Crystal  Space group  System  Theory  Remark  Result
K2LiAlH6  #166  electrons  HSE06 + spin-orbit coupling  -  S (300 K, doping 1e+18 cm⁻³) -389 μV/K; S (300 K, doping 1e+19 cm⁻³) -200 μV/K; S (300 K, doping 1e+20 cm⁻³) -62 μV/K
Nb2Co3Rh3  Pmmm  -  DFT-r2SCAN  -  first-neighbor distance r(Co–Rh) 2.63 angstrom; first-neighbor distance r(Nb–Co) 2.64 angstrom
KNa2PO4  #33  -  DFT-r2SCAN  -  compression modulus 46 GPa
NixPd1−xSi (x = 0.5)  #62  random alloy  DFT-r2SCAN  -  E_mix 34.9 meV per atom; solid-solution interaction parameter W 0.279 eV per shared site; D_calc 6.86 g/cm3; relative volume of mixing ΔV_mix/V_Vegard 0.9 %
ZrNbRh6  #225  -  r2SCAN with the coupling to phonons  -  Sommerfeld constant γ from r2SCAN 15.21 mJ/(mol K²)
Rb2AgNbS4  #70  -  r2SCAN+rVV10  -  magnitude of C_Q(S) 7.98 MHz; S NQR frequency ν_NQR (highest line) 4.07 MHz
CaIrZn3  #129  -  DFT-r2SCAN  -  first-neighbor distance r(Ir–Zn) 2.43 angstrom; first-neighbor distance r(Ca–Zn) 3.22 angstrom
La2Y2CBi2  #139  -  r2SCAN+rVV10  -  ε_1 at 633 nm 8.2; dielectric loss factor ε″ at 633 nm wavelength 7.7
MgZn2Se3  #9  interstitial selenium, at the allowed chemical potentials that minimize its formation energy  r2SCAN with HSE06 band edges  further charges may be stable  formation energy (E_F = E_g/2) 1.97 eV
HfZrO4  Pc  La on Hf's site next to Y on Zr's site, an ordered alloy  DFT-HSE06  the host may rearrange around La_Hf(+1)  complex binding energy (La(Hf)^• + Y(Zr)′ → (La(Hf)-Y(Zr))^×, isolated defects minus complex) 0.72 eV
GdBiI6  #5  -  r2SCAN+rVV10 shifted to the HSE06 gap  -  refractive index at 589 nm normal to the ab plane 2.33; index of refraction along a at a wavelength of 589 nm 2.38; n (E ∥ b, λ = 589 nm) 2.38
Y2CF2  #164  300 K  DFT-r2SCAN  -  cutoff frequency for 50% of the phonon heat transport in 100 nm grains 123 cm⁻¹; cutoff frequency for 90% of the phonon heat transport in 100 nm grains 252 cm⁻¹
BaPb6Sn2  P4/mmm  -  DFT-r2SCAN  -  r2SCAN logarithmically averaged phonon energy ħω_log 4.9 meV; defect-free London length λ_L with the r2SCAN functional 62 nm; ξ_clean (r²SCAN) 173 nm; spread of SC gap Δ(k) over the FS, r2SCAN 41 %; r2SCAN product λ⟨ω²⟩ of EPC constant and mean square phonon frequency 36 meV²
BaCu2Ga2Al  Cmcm  -  DFT-r2SCAN  -  ε_1 at 633 nm -0.04; dielectric loss factor ε″ at 633 nm wavelength 26
KInS3  #36  -  DFT-HSE06  -  computed band gap 1.29 eV
Zr4Ir2N  #227  -  G₀W₀@r2SCAN  -  hot-electron lifetime at 2 eV (G0W0) 5.2 fs; inelastic mean free path of electrons at 2 eV from one-shot GW 2.0 nm; inelastic mean free path of electrons at 5 eV from one-shot GW 0.3 nm; G0W0 quasiparticle lifetime of holes 2 eV below the Fermi level 6.5 fs; G0W0 hole inelastic mean free path at 2 eV 1.3 nm
ordered Hg0.5Zn0.5Se  #33  -  r2SCAN+rVV10 and r2SCAN  signs depend on the cell's orientation  piezoelectric matrix element e15 (stress-charge form) 0.17 C/m²; piezoelectric matrix element e24 (stress-charge form) 0.16 C/m²; piezoelectric matrix element e31 (stress-charge form) 0.23 C/m²; piezoelectric matrix element e32 (stress-charge form) 0.24 C/m²; piezoelectric matrix element e33 (stress-charge form) -0.29 C/m²
Li2MgGeO4  #31  -  a hybrid's calculation of manganese's light (HSE06 ΔSCF on r2SCAN+U's structure, scaled to measurement)  -  emission energy E_em of Mn²⁺ 2.33 eV
C16H28CoN2O8  #2  -  DFT-HSE06  -  computed band gap 4.21 eV
MgTiIrAl  #216  titanium monovacancy, at the allowed chemical potentials that minimize its formation energy  r2SCAN with HSE06 band edges  further charges may be stable  charge-state -4 formation energy (E_F at the VB maximum) 2.44 eV
TaSbO5  #9  without spin polarization  r2SCAN+rVV10  -  D_calc 7.82 g/cm3; cohesive energy 5.96 eV per atom
Si–Y–Al–O glass (23 at.% Si, 8.5 at.% Y, 3.9 at.% Al and 64.6 at.% O)  -  -  r2SCAN+rVV10  a learned potential made the glass  mean Born effective charge of aluminum 2.79 e; mean Born effective charge of oxygen -1.79 e; mean Born effective charge of silicon 3.23 e; mean Born effective charge of yttrium 3.57 e
CsTl2InCl6  R3  -  DFT-r2SCAN  -  computed band gap 3.93 eV
CsZnI3  #36  -  DFT-PBEsol  -  lowest optical phonon frequency at Γ (imaginary shown as negative) 15.64 cm⁻¹; mean electronic dielectric constant ε_∞ 3.864; directionally averaged long-wavelength refractive index 1.966
Hf2Si2N2O5 glass  -  holes trapped by the film itself, averaged over sites  DFT-HSE06  this method missed its lab check in oxides; a learned potential made the glass; only 1 of 6 sites gave a value  vertical (Franck–Condon) +1 → +2 transition level above the VBM -0.71 eV; E_C − E_t, vertical transition +1 → +2 5.01 eV
NbCo2  #194  -  DFT-PBEsol  -  magnetization M 0.26 μB per atom
scheelite-type BaMoO4  #88  (1 1 2) slab  r2SCAN+U+rVV10  -  surface energy σ 0.64 J/m2
HgGa2Si6Se2  #164  carriers: electrons  HSE06 without spin-orbit coupling, over all directions  -  electron effective mass m* 0.34 mₑ
C24H34Cl4N2O4Ti  #2  -  r2SCAN+rVV10  -  first-neighbor distance r(Ti–Cl) 2.36 angstrom
BaSr2S3  #71  -  r2SCAN+rVV10  -  max. phonon frequency 284 cm⁻¹; ω_LO,max at Γ 284 cm⁻¹; average phonon frequency ⟨ω⟩ 151 cm⁻¹; Debye temperature from the first moment of the phonon density of states 290 K; maximum phonon gap 0 cm⁻¹; zero-point vibrational energy (ZPVE) 28.2 meV per atom
IrAlO4  I41md  at 10 GPa  DFT (LDA)  -  computed band gap 0.00 eV
Mn2TeI8  C2/m  -  r2SCAN+U+rVV10  -  average Bader volume per Mn atom 16.3 Å^3; average Bader volume per Te atom 24.0 Å^3; average Bader volume per I atom 48.3 Å^3